compound, space group, system, experiment, theory, remark, result
GaN, P42/mnm, -, -, r2SCAN, -, phonon free energy Fph(50 K) 77 meV atom⁻¹; phonon free energy Fph(100 K) 76 meV atom⁻¹; phonon free energy Fph(200 K) 69 meV atom⁻¹; phonon free energy Fph(298 K) 55 meV atom⁻¹; phonon free energy Fph(600 K) -20 meV atom⁻¹; phonon free energy Fph(1000 K) -175 meV atom⁻¹
orthorhombic Ba1 Cu1 Ge3 Sr1, No. 69, -, -, r2SCAN, -, plasma energy ħω_p 1.24 eV; √⟨v_F²⟩ 2.87 ×10⁵ m/s; resistivity–mean free path product (ρλ) 102 ×10⁻¹⁶ Ω m²; minimum plasma frequency 0.93 eV; highest plasma frequency ωp in any direction 1.63 eV; product of bulk resistivity and mean free path (ρ0λ) along the optimal axis 59.7 ×10⁻¹⁶ Ω m²
tetragonal Al1 Cl4 Cu1, No. 112, -, -, r2SCAN, -, n (E ⊥ c) 1.693; refractive index nc (E ∥ c) 1.732
orthorhombic F1 O2 V1, No. 63, -, -, r2SCAN+U, -, mass density 3.06 g/cc; energy relative to competing phases 73 meV atom⁻¹
cubic As1 Ru1 V1, No. 216, "substitutional phosphorus impurity at the arsenic site (P_As), defect formation energy minimized over growth conditions", -, r2SCAN with HSE06 band edges, -, energy of defect formation with the Fermi level at the gap centre 0.58 eV
Ba2N, R-3m, "(11-20) surface, 3.9 Å film", "bulk Ba2N (R-3m): band gap 0 eV (metallic, no gap)", PBEsol, -, calculated band-gap energy 0.0 eV
amorphous 52.7Al2O3·47.3HfO2, -, -, -, r2SCAN with HSE06's shift, a learned potential made the glass, calculated Eg (Tauc) 5.872 eV; refractive index (633 nm) 1.840
tetragonal Gd1 Ge1 Pb15 S15, No. 107, -, -, r2SCAN, -, volume 27 Å³/atom
orthorhombic B2 Mo1 O12 Pb6, No. 63, -, -, r2SCAN+rVV10, -, phonon free energy Fph(50 K) 65 meV atom⁻¹; phonon free energy Fph(100 K) 61 meV atom⁻¹; phonon free energy Fph(200 K) 43 meV atom⁻¹; phonon free energy Fph(298 K) 18 meV atom⁻¹; phonon free energy Fph(600 K) -96 meV atom⁻¹; phonon free energy Fph(1000 K) -300 meV atom⁻¹
"AlAs(100) grown on ZnSnP2(100), lattice match 2", -, -, -, r2SCAN+rVV10 with dielectric-dependent hybrid r2SCAN band edges, not checked against measurements, barrier height for holes going from AlAs to ZnSnP2 -0.31 eV; barrier height for electrons going from ZnSnP2 to AlAs 0.15 eV
orthorhombic Au3 Ba4 Ge1, No. 25, -, -, r2SCAN, -, lightness (L*) 70; CIE 1976 a* coordinate 2; yellowness (b*) 9; CIELAB chroma C* 9
trigonal Ba1 Mg2 P2, No. 164, -, -, r2SCAN+rVV10, -, highest AO figure of merit for longitudinal acoustic waves 5.14 10⁻¹⁵ s³/kg; largest Brillouin scattering figure of merit n⁷p²/ρv 468 10⁻⁹ m² s/kg; pressure derivative of the average refractive index (dn/dP) 5.25 10⁻³ per GPa; max. stress optical coefficient (SOC) 17.6 per TPa
Rb3ClF2, Immm, -, -, r2SCAN+rVV10 shifted to the HSE06 gap, -, refractive index along the a axis at 589 nm 1.49; refractive index along the b axis at 589 nm 1.50; c-axis refractive index at 589 nm 1.49
monoclinic Hf1 Mo2 Ta6, No. 12, -, -, r2SCAN, -, electronic DOS at the Fermi energy 0.94 per eV per atom
hexagonal In1 La1 Pd1, No. 189, -, "Debye temperature 195 K (hexagonal ZrNiAl-type, ceramic, calorimetric, low-temperature specific heat)", r2SCAN, "metallic, and in good metals electrons carry most of the heat", B/G ratio 3.35; longitudinal speed of sound 3.68 km s⁻¹; sound velocity vT (shear mode) 1.70 km s⁻¹; mean sound speed 1.92 km s⁻¹; θD 197 K; minimum lattice thermal conductivity 0.47 W/m-K
rhombohedral ordered CdSe0.25S0.75, No. 160, -, -, r2SCAN with spin–orbit coupling, -, "relaxation-time-normalized electrical conductivity of the undoped crystal parallel to the a axis at 600 K 7.8e-05 ×10¹⁸ per Ω m s; relaxation-time-normalized electrical conductivity of the undoped crystal parallel to the a axis at 900 K 0.0050 ×10¹⁸ per Ω m s; conductivity-to-relaxation-time ratio (undoped, c direction, 600 K) 6.2e-05 ×10¹⁸ per Ω m s; conductivity-to-relaxation-time ratio (undoped, c direction, 900 K) 0.0041 ×10¹⁸ per Ω m s"